DFT results

| Crystal | Space group | System | Method | Result | experiment |
|---|---|---|---|---|---|
| CaWO4 | I41/a | +1.5% uniaxial strain along [001] | DFT-PBEsol | calculated Eg (direct) 4.103 eV | - |
| hexagonal MgMoN2 | P63/mmc | - | HSE06 with spin–orbit coupling | σ/τ (undoped, 900 K) 0.0053 ×10¹⁸ per Ω m s | - |
| triclinic Sr4Ca4Co5Fe3O24 | P1 | - | r2SCAN+U | N_4d(EF) of Sr in states/(eV·Sr atom) 0.003; N_3d(EF) of Ca in states/(eV·Ca atom) 0.005; N_3d(EF) of Co in states/(eV·Co atom) 0.11; N_3d(EF) of Fe in states/(eV·Fe atom) 0.098; N_2p(EF) of O in states/(eV·O atom) 0.12 | - |
| monoclinic Ac2N2Te | C2/c | - | r2SCAN shifted to the HSE06 gap | refractive index extrapolated to infinite wavelength 2.77; electronic contribution to the dielectric constant 7.66; n(589 nm) 3.05; Δn(λ → ∞) 0.045; birefringence at a wavelength of 589 nm 0.133; optical absorption edge at 1 μm⁻¹ (direct transitions only) 1.77 eV | - |
| ScAgAuZn | F-43m | - | DFT-r2SCAN | optical absorption per unit volume of a small spherical particle in water between 400 and 700 nm 27 μm²/μm³; optical absorption per unit volume of a small spherical particle in water between 700 and 1350 nm 3.8 μm²/μm³ | - |
| hexagonal TiAl2 | P6422 | - | optB86b-vdW | N(E) within ~0.2 eV of EF 1.276 states/eV per atom | - |
| rhombohedral ordered HgSe0.4Te0.6 | R3m | - | HISS | calculated bandgap 0.0 eV | - |
| PS3F | Pc | - | SOGGA11 | hole conductivity effective mass (directional harmonic mean) 1.644 m_0 | - |
| tetragonal NbV3O10 | P-4m2 | - | r2SCAN+rVV10 | net magnetic moment μ 0.0 μB/atom | - |
| β-silicon nitride | P63/m | Al at the Si position complexed with C at the N position | DFT-HSE06 | total spin moment for q = +1 1 Bohr magnetons; total spin moment for q = 0 0 Bohr magnetons; total spin moment for q = -1 1 Bohr magnetons; total spin moment for q = -2 0 Bohr magnetons | - |
| orthorhombic ordered Sr2.5Ca0.5AlO4F | Fmm2 | n-type carriers | r2SCAN with spin–orbit coupling | 300 K Seebeck coefficient when doped to 1e+18 carriers per cubic centimeter -384 uV/K; 300 K Seebeck coefficient when doped to 1e+19 carriers per cubic centimeter -195 uV/K; 300 K Seebeck coefficient when doped to 1e+20 carriers per cubic centimeter -60 uV/K; 300 K Seebeck coefficient when doped to 1e+21 carriers per cubic centimeter -48 uV/K | - |
| tetragonal Ti5Se4(100)/cubic SrPd2(110) | - | - | r2SCAN+rVV10 | W_sep 1.58 J m⁻²; minimum distance across the interface d_min 2.39 angstrom; contact potential difference Φ(Ti5Se4) − Φ(SrPd2) -0.413 eV | - |
| triclinic Ce6Si4S17 | P-1 | - | DFT-r2SCAN | average volume per atom 24 Å3/atom | volume 23.41 Å³/atom (diffraction) |
| tetragonal VWMo2 | P4/mmm | - | DFT-r2SCAN | CIELAB lightness L* 80; CIELAB a* 1; color parameter b* 1; CIE 1976 a,b chroma 2 | - |
| orthorhombic rhodium diselenide (RhSe2) | Pnnm | - | DFT-r2SCAN | shortest Rh–Se bond length 2.49 angstrom | - |
| C49 ZrSi2(010)/β-Li3Sb(100) | - | - | r2SCAN+rVV10 | minimum distance across the interface d_min 2.42 angstrom; interface dipole potential 2.23 eV | - |